First-principles data

We ran vdW-DF3-opt1 on Pb2Cd2S3Te (space group Pm, No. 6) (+4.5% uniaxial strain along [010]) and found that its strain energy is 5.641 meV/atom and its uniaxial normal stress (compression negative) is 1.364 GPa.
We ran PBEsol on InSbF6 (space group C2/m, No. 12) (+3% uniaxial strain along [100]) (remark: doubtful) and found that its conduction-band effective mass is 0.53 m0.
When FeNiAl2 (110) (space group P4/mmm, No. 123) (outermost layer half a plane of FeNi, subsurface 2 Al) is calculated with r²SCAN, the magnetization integrated within the sphere around each topmost Fe atom is 3.05 Bohr magnetons.
When Co2P-type MnFeP is calculated with r2SCAN+DMFT at 600 K with no U on the anions and a fixed double counting, paramagnetic, from the conductivity under 0.5 eV, the plasma energy from the DMFT conductivity integrated up to 0.5 eV is 3.27 eV.
We ran r2SCAN+rVV10 on C8H8BrNO (space group P-1) and found that its computed bandgap energy is 3.30 eV.
We ran r2SCAN+rVV10 with HSE06 band edges on the Pd3Te2(010)/cubic zinc sulfide (100) interface, coincidence cell 2 (remark: this method failed a lab check: a barrier's change between two metals on one substrate) and found that its n-SBH is 1.78 eV and its p-SBH is 1.63 eV.
When Zr2FeNiSb2 (space group I-42d) is calculated with r²SCAN, the antimony 5s occupation number per atom is 1.5, the centroid of the occupied Sb 5s PDOS (E_VBM = 0) is -10.09 eV, the antimony 5p occupation number per atom is 3.7 and the centroid of the occupied Sb 5p PDOS (E_VBM = 0) is -3.55 eV.
When Ba2InAlSe5 (space group Cmc21, No. 36) is calculated with r2SCAN+rVV10, the mean force-constant self-term for Ba is 74 N/m, the mean force-constant self-term for In is 99 N/m, the mean force-constant self-term for Al is 155 N/m and the mean force-constant self-term for Se is 94 N/m.
We ran r²SCAN on La3Rh3Ga8 (space group Immm) and found that its optical reflectivity R at 450 nm is 52 %, its optical reflectivity R at 550 nm is 57 %, its optical reflectivity R at 633 nm is 57 % and its optical reflectivity R at 650 nm is 57 %.
When Ca2Au2Ga3Al (space group Cm, No. 8) (at 2 GPa) is calculated with r²SCAN, the mean atomic volume is 19.1 A^3/atom.
We ran r²SCAN on Pt5InP (space group P4/mmm, No. 123) and found that its interband part of Im ε(ω) at a photon energy of 3 eV is 15 and its interband part of Im ε(ω) at a photon energy of 5 eV is 7.3.
As measured, Y (P63/mmc) has a volume of 33.79 Å³/atom (diffraction). When hcp Y (space group P63/mmc) is calculated with r²SCAN, the mean atomic volume is 33.7 A^3/atom.
We ran r2SCAN+SOC on hole carriers in magnesium hexafluorostannate (space group R-3, No. 148) (remark: The holes are so heavy that they may hop rather than move in bands, which the calculation assumes) and found that its (S²σ/τ)_max at T = 300 K is 17 ×10¹⁰ W/(m K² s), its (S²σ/τ)_max at T = 600 K is 18 ×10¹⁰ W/(m K² s) and its (S²σ/τ)_max at T = 900 K is 16 ×10¹⁰ W/(m K² s).
When neutral V_Ni in SrNiP2O7 (space group P21/c, No. 14) (Ni-rich) is calculated with r2SCAN+U, the change in total magnetic moment is 0.1 Bohr magnetons.
When Mn3Pt12In (space group P4/mmm, No. 123) is calculated with r²SCAN, the magnetisation μ_0M is 0.66 T and the spin polarization of the density of states at the Fermi level is 20 %.
We ran r2SCAN+rVV10 on Nd4Bi3 (space group I-43d, No. 220) and found that its average net Bader charge per Nd atom is 1.27 e and its average net Bader charge per Bi atom is -1.70 e.